V2CoPt8 (space group C2/m) by r²SCAN → intraband plasma frequency 3.12 eV, root-mean-square Fermi velocity 2.72 ×10⁵ m/s, resistivity–mean free path product (ρλ) 15.1 ×10⁻¹⁶ Ω m², min. plasma freq. 2.71 eV, maximum plasma frequency 3.51 eV, resistivity scaling figure of merit ρλ for the best axis 12.2 ×10⁻¹⁶ Ω m²
rhombohedral BaSr2Ag9 (space group R-3m, No. 166) by r²SCAN → hyperbolic window width 0.00 eV, mean imaginary part of the interband dielectric function from 800 to 2500 nm 45
monoclinic TlLa2IO8 (space group C2/m, No. 12) by r²SCAN → electron density-of-states effective mass 0.66 m₀, effective density of states at the conduction band edge at 300 K 1.3e+19 per cm³, spacing of the two lowest CBs 1.72 eV, hole mass 2.9 m₀, hole DOS mass mdh 3.3 m₀, 300 K effective density of valence-band states NV 1.5e+20 per cm³
cubic Au3Li (space group Pm-3m, No. 221) by HSE → ΔHf -0.3 eV/atom
rhombohedral PbSn4S5 (space group R-3m, No. 166) by MACE-MPA-0 (machine-learned potential) → lowest optical-branch frequency at the BZ center (negative for an imaginary mode) -34.30 cm^-1
orthorhombic ZrIr (space group Cmcm, No. 63) by r²SCAN → NN Zr–Ir separation 2.70 Å
Cs2MnHfSe4 (space group Fddd) by r²SCAN+rVV10 → atomic volume 36 Å3/atom
Pt4SeS5Te2 (space group P1) by v2-sregTM → density of states within about 0.4 eV of the Fermi energy 0.226 states/eV per atom
rhombohedral ordered Hg0.5Cd0.5S (space group R3m, No. 160) by r²SCAN+rVV10 and r²SCAN → maximum TSM electromechanical coupling k² 9.2 %, highest transverse thin-film piezoelectric coefficient e31,f 0.67 C/m2, energy harvesting figure of merit in the optimum orientation 3.3 GPa
rhombohedral Y2(CN2)3 (space group R-3c, No. 167), N self-interstitial by DD-RSH-CAM → (+/−) defect level above the top of the valence band 3.70 eV, (+/−) defect level below the bottom of the conduction band 3.04 eV, (−/2−) defect level above the top of the valence band 6.09 eV, (−/2−) defect level below the bottom of the conduction band 0.65 eV, (2−/3−) defect level above the top of the valence band 6.21 eV, (2−/3−) defect level below the bottom of the conduction band 0.53 eV
HfSiZrOxNy glass (Hf:Si:Zr = 77:15:8, O:N = 78:22) by r²SCAN+rVV10 (remark: a learned potential made the glass) → mass density (ρ) 8.13 g cm⁻³
orthorhombic YMgInS4 (space group Imma, No. 74), Mg vacancy defect by r²SCAN with HSE06 band edges (remark: further charges may be stable) → (4+/2+) defect level above the top of the valence band 0.06 eV, (4+/2+) defect level below the bottom of the conduction band 1.66 eV, (2+/0) defect level above the top of the valence band 0.62 eV, (2+/0) defect level below the bottom of the conduction band 1.10 eV, (0/2−) defect level above the top of the valence band 1.29 eV, (0/2−) defect level below the bottom of the conduction band 0.43 eV
monoclinic Ag2P2O5F2 (space group C2/c, No. 15) by r²SCAN+rVV10 → compression modulus 41 GPa
NaYO2 (space group P63/mmc), +2% uniaxial strain along [11-20] by TM → atomic volume 14 Å3/atom [measured: unstrained NaYO2 (C2/c): volume = 13.62 Å³/atom (diffraction)]
orthorhombic LaRuZn4 (space group Cmmm, No. 65) by r²SCAN → Vzz at the La nucleus -12.5 ×10²¹ V/m², electric field gradient asymmetry η at the lanthanum nucleus 0.26, magnitude of CQ(La) 62.3 MHz, maximum lanthanum nuclear quadrupole resonance (NQR) frequency 13.3 MHz, Vzz at the Ru nucleus 18.3 ×10²¹ V/m², electric field gradient asymmetry η at the ruthenium nucleus 0.47
spinel CoRh2O4, neutral Co vacancy defect, Co-rich conditions by r²SCAN+U → change in total magnetic moment 5 Bohr magnetons
LaNiAs (space group I41md) by r²SCAN → ΔHf -1.2 eV/atom
ZnBe2Te3 (space group Cc), (010) surface, ending in ZnBeTe over Te by r²SCAN → specific surface energy 0.4 J/m2
Ca2Ta2O7 (space group C2/m) by r²SCAN → elastic modulus c11 211 GPa, elastic modulus c12 80.0 GPa, elastic modulus c13 88.5 GPa, elastic modulus c22 104 GPa, elastic modulus c23 73.6 GPa, elastic modulus c33 127 GPa
YCuSc4S8 (space group R3m) by HSE → calculated direct band gap 2.12 eV, calculated band gap with SOC 2.09 eV
tetragonal Hf3VFe4 (space group P4/mmm, No. 123) by WC → magnetic moment 0.1 μB/atom
monoclinic Hg2Te2O7 (space group C2/c, No. 15) by r²SCAN → ΔE_hull 6 meV per atom, cohesive energy 3.13 eV/atom, calculated density 8.48 g cm⁻³, spin-orbit-corrected formation energy per atom -0.812 eV/atom
orthorhombic Mo3PtB3 (space group Cmcm, No. 63) by r²SCAN → intraband plasma frequency 3.75 eV, root-mean-square Fermi velocity 4.04 ×10⁵ m/s, resistivity–mean free path product (ρλ) 15.2 ×10⁻¹⁶ Ω m², min. plasma freq. 3.42 eV, maximum plasma frequency 4.04 eV, resistivity scaling figure of merit ρλ for the best axis 13.8 ×10⁻¹⁶ Ω m²
glassy Fe0.66Si0.1B0.24 by r²SCAN (remark: a learned potential made the glass) → mass density (ρ) 6.859 g cm⁻³, mean number of nearest neighbours 11.815, average nearest-neighbor bond length 2.433 Å, ΔE_form -0.045 eV/atom
tetragonal PbBi7O8Cl8 (space group P4mm, No. 99) by HSE06+D3 → ΔHf -1.3 eV/atom
rhombohedral Tl4La3PuS8 (space group R-3m, No. 166) by r²SCAN+rVV10 → Vzz at the La nucleus 6.05 ×10²¹ V/m², electric field gradient asymmetry η at the lanthanum nucleus 0.20, magnitude of CQ(La) 30.1 MHz, maximum lanthanum nuclear quadrupole resonance (NQR) frequency 6.43 MHz
orthorhombic TlSrBr2Cl (space group Cmcm, No. 63) by r²SCAN+rVV10 → Vzz at the Tl nucleus -0.60 ×10²¹ V/m², electric field gradient asymmetry η at the thallium nucleus 0.09, Vzz at the Sr nucleus -2.36 ×10²¹ V/m², electric field gradient asymmetry η at the strontium nucleus 0.99, magnitude of CQ(Sr) 17.4 MHz, maximum strontium nuclear quadrupole resonance (NQR) frequency 2.66 MHz
wolframite-type MgWO4 by HSE06+D3 → stiffness matrix element C33 312 GPa, stiffness matrix element C44 83.6 GPa, stiffness matrix element C66 50.5 GPa
monoclinic ordered Ba1.5Sr0.5AuO2Br (space group Cm, No. 8) by r²SCAN (remark: without LO-TO splitting) → top zone-centre optical mode 589 cm^-1
tetragonal Y2Ni4ZnSn3 (space group P-4m2, No. 115) by r²SCAN → occupation n_5s per Sn atom 1.4, normalized first moment of the occupied Sn 5s projected density of states about EF -8.02 eV, occupation n_5p per Sn atom 3.2, normalized first moment of the occupied Sn 5p projected density of states about EF -3.07 eV
monoclinic Pd8Ge2Bi (space group C2/m, No. 12) by r²SCAN → partial DOS of Pd 4d states at EF per eV and Pd atom 0.27, partial DOS of Ge 4s states at EF per eV and Ge atom 0.081, partial DOS of Ge 4p states at EF per eV and Ge atom 0.38, partial DOS of Bi 6s states at EF per eV and Bi atom 0.076, partial DOS of Bi 6p states at EF per eV and Bi atom 0.47
orthorhombic Ca2SnO4 (space group Pbam, No. 55), under biaxial strain of +3% in the (001) plane by HSE → a-axis length 5.909 Å, length of lattice vector b 10.03 Å, cell length c 3.214 Å, calculated density 4.582 g cm⁻³, mean NN distance 2.171 Å, min. Ca–1NN distance 2.377 Å [measured: Ca2SnO4 (orthorhombic Pb2PtO4-type, Pbam): a = 5.75, b = 9.699, c = 3.266 Å (powder XRD, on the paper's own axes)]